Simulation summary

rhombohedral S (space group R-3) was studied in revPBE+D3, where its speed of sound for longitudinal waves equals 3.74 km s⁻¹, its transverse sound velocity equals 2.35 km s⁻¹ and its θD equals 274 K. As measured, S (Fddd) has a Debye temperature of 165 K (for 0 to 10 K).
strontium metaniobate (space group C2/m, monoclinic) (T/K = 600) was studied in r2SCAN, where its median phonon group velocity (heat-carrying modes, κ_max direction) equals 2.5 km s⁻¹ and its median relaxation time of heat-carrying phonons along the highest-κ direction equals 2.0 ps.
cesium hexafluoroniobate (space group R-3, rhombohedral) was studied in r2SCAN, where its cell volume per atom equals 18.1 Å³/atom. As measured, it has a volume of 18.22 Å³/atom (diffraction).
SrPt2Zn5 (space group Immm) was studied in r2SCAN, where its bare conduction-electron plasma energy Ep equals 5.34 eV, its lowest of the three principal unscreened plasma energies equals 5.13 eV, its first (lowest) plasmon energy equals 11.15 eV, its Q_LSP (−ε′/ε″) at 633 nm equals 0.80, its opaque-surface solar absorptance α_sol equals 28 % and its visible light transmission (VLT) through a 10 nm film equals 27 %.
Within HSE06, Sr2Cu7O9 (space group P2/m, monoclinic) is found to have a formation energy from the elements of -1.18 eV/atom.
Within r2SCAN, Ba2Zn6Ge3 (space group P-62m) is found to have a Ge quadrupolar coupling constant CQ (absolute value) of 24.1 MHz and a highest zero-field quadrupole resonance frequency of the Ge nuclei of 3.95 MHz.
Within r²SCAN+U, NaLaCu2F8 (space group I422, tetragonal) is found to have a 2p orbital population per F atom (occupied states) of 5.6 and an occupied F 2p band center relative to the valence band maximum of -2.16 eV.
Within HSE06, Li3Ag2Cl6 (space group C2/m) is found to have a largest absolute integrated magnetization in any Ag atomic sphere of 0.21 μ_B.
Within SCAN, MgHgSn2P4 (space group I-4, tetragonal) (remark: doubtful: it includes the strain energy of another functional's geometry) is found to have a formation energy from the elements of -0.17 eV/atom.
La3Ag4In4 (space group Immm, orthorhombic) was studied in r2SCAN, where its main component Vzz of the EFG tensor at In equals 5.83 ×10²¹ V/m², its (Vxx − Vyy)/Vzz at the In site equals 0.81, its In quadrupolar coupling constant CQ (absolute value) equals 109 MHz and its highest zero-field quadrupole resonance frequency of the In nuclei equals 17.1 MHz.
Zn2SeS (space group P3m1) was studied in r2SCAN, where its avg. Bader vol. (Zn) equals 13.8 Å³, its avg. Bader vol. (Se) equals 29.7 Å³ and its avg. Bader vol. (S) equals 27.2 Å³.
UOIBr (space group Pc) was studied in r²SCAN+rVV10, where its effective hole mass in the layer plane equals 12 mₑ, its valence band DOS mass equals 8.6 mₑ, its valence band effective density of states Nv at room temperature equals 6.4e+20 cm^-3, its ΔE to next VB (same spin) equals 0.00 eV and its energy distance to the opposite-spin VBM equals 0.41 eV.
Pr2IrPt3 (space group P4332) was studied in r2SCAN, where its formation energy from the elements equals -1.02 eV/atom.
Zr3TiCo8 (space group R3m, rhombohedral) was studied in r2SCAN, where its zirconium 4d density of states at the Fermi energy per eV per zirconium atom equals 0.58, its titanium 3d density of states at the Fermi energy per eV per titanium atom equals 0.81 and its cobalt 3d density of states at the Fermi energy per eV per cobalt atom equals 0.44.
MnScInBr6 (space group P312, trigonal) was studied in r²SCAN+U+rVV10, where its energy above the convex hull equals 32 meV/atom and its crystallographic density Dx equals 4.02 g/cm^3.
Within r2SCAN, Cu2SiS3 (space group Cmc21, orthorhombic) is found to have a mean linear expansion coefficient α at 1000 K of 12.7 ×10⁻⁶ K⁻¹ and a mean linear expansion coefficient α at 1300 K of 12.8 ×10⁻⁶ K⁻¹.
LaGa2Al (space group Cmcm, orthorhombic) was studied in r2SCAN, where its density of electronic states at εF equals 0.29 per eV per atom.
Within r²SCAN+rVV10, a Th3N4(0001) [R-3m]/ZnS(0001)A [P63mc] [4H polytype] junction is found to have an ideal work of separation of 1.27 J m⁻², a minimum atom–atom distance between film and substrate of 2.03 angstrom and an interfacial dipole of -1.54 eV.
N-type conduction in Rb2Pd(NO2)2Cl2 (space group Cmce, orthorhombic) was studied in r²SCAN with spin–orbit coupling, where its 300 K Seebeck coefficient when doped to 1e+18 carriers per cubic centimeter equals -712 μV/K, its 300 K Seebeck coefficient when doped to 1e+19 carriers per cubic centimeter equals -514 μV/K, its 300 K Seebeck coefficient when doped to 1e+20 carriers per cubic centimeter equals -316 μV/K and its 300 K Seebeck coefficient when doped to 1e+21 carriers per cubic centimeter equals -125 μV/K.
YCo5Ga7 (space group Imm2, orthorhombic) was studied in r2SCAN, where its G equals 74.5 GPa, its elastic modulus equals 188 GPa, its Poisson ratio equals 0.26, its crystallographic density Dx equals 7.98 g/cm^3, its bulk modulus (K) equals 131 GPa and its universal anisotropic index equals 0.06.
Within r2SCAN, Ag6AsPS6 (space group R3) is found to have a directionally averaged hole effective mass (harmonic mean) of 0.567 mₑ.
Within r2SCAN, ScNb2B6 (space group P6/mmm) is found to have a cell volume per atom of 9.4 Å³/atom.
TlAuPaTe3 (space group P21/m) was studied in r²SCAN+rVV10 shifted to the HSE06 gap, where its static index of refraction (electronic only) equals 3.23, its high-frequency dielectric constant equals 10.4, its n(589 nm) equals 3.92, its double refraction at long wavelengths equals 0.283, its refractive-index anisotropy at 589 nm equals 0.620 and its direct absorption edge (α = 1 μm⁻¹) equals 1.17 eV.
Sr(AsF6)F (space group P-1, triclinic) was studied in r2SCAN, where its Eg (r2SCAN, no SOC) equals 5.50 eV.
Within r²SCAN+U, Cu2NiSiO5 (space group C2/m, monoclinic) (T/K = 300) is found to have a median phonon group velocity (heat-carrying modes, κ_max direction) of 3.3 km s⁻¹ and a median relaxation time of heat-carrying phonons along the highest-κ direction of 19 ps.
Within SevenNet-0 (machine-learned potential), Ag2Ga2SSe3 (space group C2, monoclinic) (+1.6% biaxial strain parallel to (001), zero out-of-plane strain) is found to have a wavenumber of the lowest-lying optical phonon at the Brillouin zone centre (negative if imaginary) of 36.42 cm^-1.
Ag2InAl2 (space group P4/mbm, tetragonal) was studied in r2SCAN, where its 4d orbital population per Ag atom (occupied states) equals 9.7, its mean energy of the filled silver 4d states measured from the Fermi level equals -5.66 eV, its 5s orbital population per In atom (occupied states) equals 1.3, its mean energy of the filled indium 5s states measured from the Fermi level equals -4.99 eV, its 5p orbital population per In atom (occupied states) equals 1.9 and its mean energy of the filled indium 5p states measured from the Fermi level equals -3.92 eV.
Within r2SCAN, SrCaHf2O6 (space group Pmc21, orthorhombic) is found to have a formation energy from the elements of -3.64 eV/atom.
Within PBEsol, tin incorporated on the germanium sublattice (site 2 of 7) in Y4Ge7 (space group P21, monoclinic) (substitution level 1/28) (remark: doubtful: the cells may differ in a second way, such as a distortion that only some of them made, so their differences needn't come from the stated change) is found to have a substitution energy of 0.41 eV.
RbKNpBr6 (space group P-31c, trigonal) was studied in r²SCAN+U, where its average QTAIM charge of Rb equals 0.88 e, its average QTAIM charge of K equals 0.86 e, its average QTAIM charge of Np equals 2.19 e and its average QTAIM charge of Br equals -0.66 e.
Within r2SCAN, Sc4Co5Al (space group P4/mmm, tetragonal) is found to have a G of 71.1 GPa, an elastic modulus of 175 GPa, a Poisson ratio of 0.23, a crystallographic density Dx of 5.67 g/cm^3, a bulk modulus (K) of 108 GPa and a universal anisotropic index of 0.12.
BeCdGe2P4 (space group I-4) was studied in r2SCAN, where its static relative permittivity equals 12.1.